Computed values

Calculations on Ta5Rh (P4/mmm) (-2% biaxial strain in the (001) plane) with HSE06 yield an atomic volume of 17.0 Å³ per atom.
Calculations on K₆Cl₅F (C2/m) with r2SCAN+rVV10 yield an atomic volume of 28.2 Å³ per atom.
With r²SCAN, we obtain for ScMn₁₂ (I4̄m2) an atomic volume of 15.4 Å³ per atom.
With r²SCAN, we obtain for CaLa₅Zn₆ (Cmmm) an atomic volume of 26.2 Å³ per atom.
With BEEF-vdW, we obtain for VNb₃C₂N₂ (P3m1) an atomic volume of 10.8 Å³ per atom.
Experimentally, unstrained NbIr (P4/mmm) has a volume of 15.65 Å³/atom (diffraction). Calculations on L10 NbIr (under uniaxial strain of -1% in the [100] direction) with LDA yield an atomic volume of 15.3 Å³ per atom.
Calculations on Pb₃Bi(PO₄)₃ (Cc) with r2SCAN+D3 yield an atomic volume of 14.6 Å³ per atom.
Calculations on Rb₆Au₂Se (R3̄m) with r2SCAN+rVV10 yield an atomic volume of 47.1 Å³ per atom.